In2Se3 [P31m]; r2SCAN meta-GGA; formation energy -0.62 eV per atom [measured: In2Se3 (R3m): formation enthalpy = -275.8 kJ/mol (recommended value from an assessment of experiments)]